double perovskite Ba2MnWO6 | r2SCAN+U with independent particles and r2SCAN+U's gap, at long wavelengths | long-wave birefringence by independent particles: 0.000 | long-wave refractive index by independent particles: 2.22
Ag3Ni3PtO8 (silver nickel platinum oxide) (space group C2/m) | HSE06 | sizes of the largest moments within atomic spheres (Ni): 1.26 μB | sizes of the largest moments within atomic spheres (O): 0.15 μB
hexagonal La2O3, La-vacancy-assisted migration of La-site Ge, q = -2 | HSE06 (remark: The lowest form's or the saddle's largest moves, in the smaller cell and then in HSE06, add up to over 0.8 Å, so HSE06's value is less sure) | migration barrier (within the (0 0 1) plane): 1.98 eV | top of the highest hop in which the guest moves: 1.98 eV
monoclinic ZrO2 (space group P21/c), Sr replacing Zr next to interstitial H | PBE0 | binding energy (positive if they attract) (Sr_Zr(-2) + H_i(+1) → Sr_Zr–H_i(-1)): 0.68 eV | binding energy (positive if they attract) (Sr_Zr(-2) + H_i(-1) → Sr_Zr–H_i(-3)): -0.06 eV
C15 LaOs2 (space group Fd-3m) | r2SCAN | volume: 19 Å³ per atom [measured: volume 19.29 Å³/atom (diffraction)]
Na2O (space group Fm-3m) | PBEsol | lattice constant a: 5.522 Å [measured: a = 5.56 Å (cF12)]
Sn2O(CO3) (space group P212121) | r2SCAN | electrons per atom (filled shells, O 2p): 4.8 | band centre from the valence band top (filled shells, O 2p): -4.09 eV
Co-Ni-Al compound CoNiAl2 (space group Cm) | PBEsol | volume: 12 Å³ per atom